D8m Mo5Si3; PET-MAD corrected by r²SCAN, by thermodynamic integration; melting temperature: 2445 K; ΔH_fus (DFT-corrected potential): 342.4 kJ/mol; solid-to-liquid volume change predicted by a DFT-corrected ML potential: 7.5 %; vs experiment: melting point = 2453 K